Calculated properties

Task: estimate the DFT-LDA result for In (I4/mmm, #139) (-1.2% uniaxial strain along [100]).
Answer: DOS within ~0.2 eV of EF 0.434 states/eV per atom, average Fermi velocity 15.46 10⁵ m/s, Drude plasma energy ħω_p averaged over directions 10.99 eV and (ρλ)_avg over directions 6.795 10⁻¹⁶ Ω m²
Experimentally, unstrained In (I4/mmm) has a plasma energy of 10.9 eV (unrestricted Drude plus two-Lorentz fit).

Q: What does DFT (PBEsol) give for hexagonal NbB2 (+1% uniaxial strain along [0001], other dimensions held)?
A: The DOS within ~0.2 eV of EF is 0.340 states/eV per atom, the average Fermi velocity is 8.219 10⁵ m/s, the Drude plasma energy ħω_p averaged over directions is 8.504 eV, the in-plane Drude plasma frequency is 8.461 eV, the unscreened plasma frequency along c is 8.588 eV and the (ρλ)_avg over directions is 6.014 10⁻¹⁶ Ω m².

Q: What does WC give for PdHf2 (I4/mmm, #139)?
A: The DOS within ~0.2 eV of EF is 0.602 states/eV per atom and the average Fermi velocity is 4.785 10⁵ m/s.

Task: estimate the RPBE result for Cu3Pt (Pmmm, #47).
Answer: DOS within ~0.2 eV of EF 0.369 states/eV per atom and average Fermi velocity 6.498 10⁵ m/s